Simulation summary

compound; symmetry; case; method; remark; result; expt.
Co2NiCu3Al6; No. 8; -; BEEF-vdW; -; "electronic DOS in a window of about ±0.4 eV centered on the Fermi energy 0.345 states/eV per atom; degree of spin polarisation around EF -4.25 %"; -
B2 IrAl; No. 221; -; DFT (PBEsol); doubtful: the average over energy may be far from the value at the Fermi level itself, and can even change the other way; electronic DOS in a window of about ±0.4 eV centered on the Fermi energy 0.371 states/eV per atom; -
Li2Zn3Al; No. 166; -; HSE06 hybrid DFT; -; electronic DOS in a window of about ±0.4 eV centered on the Fermi energy 0.236 states/eV per atom; -
HfTaV2Ge2; P4mm; neutral Hf vacancy, 24-atom cell; v2-sregTM; -; electronic DOS in a window of about ±0.4 eV centered on the Fermi energy 0.532 states/eV per atom; -
Mg3Rh3In; R-3m; -; LAK; -; electronic DOS in a window of about ±0.4 eV centered on the Fermi energy 0.278 states/eV per atom; -
Mn2Co3Si; No. 65; -; r2SCAN meta-GGA; -; "electronic DOS in a window of about ±0.4 eV centered on the Fermi energy 0.573 states/eV per atom; degree of spin polarisation around EF 43.98 %; max. atomic spin moment ms 3.379 Bohr magnetons"; -
Sr2PtNi3Sb4; No. 115; neutral antimony vacancy (V(Sb)) (site 2 of 3), 30-atom cell; DFT (PBEsol); -; electronic DOS in a window of about ±0.4 eV centered on the Fermi energy 0.591 states/eV per atom; -
CaAg4Sb; No. 216; -; DFT (PBEsol); -; electronic DOS in a window of about ±0.4 eV centered on the Fermi energy 0.356 states/eV per atom; -
MnPt; P4/mmm; -; AM05; -; "electronic DOS in a window of about ±0.4 eV centered on the Fermi energy 0.555 states/eV per atom; max. atomic spin moment ms 3.553 Bohr magnetons"; ordered moment = 4.3 μB (powder, for Mn, 295 K, neutron diffraction)
Ba3ScHf2O9; P-3m1; Zr substituting for Hf, 1 in 4; HSE06 hybrid DFT; -; electronic DOS in a window of about ±0.4 eV centered on the Fermi energy 0.475 states/eV per atom; -
LaPtAs; No. 194; -; DFT-LDA; -; electronic DOS in a window of about ±0.4 eV centered on the Fermi energy 0.388 states/eV per atom; -
Pt3Au; No. 221; -; DFT (PBEsol); doubtful; electronic DOS in a window of about ±0.4 eV centered on the Fermi energy 1.150 states/eV per atom; -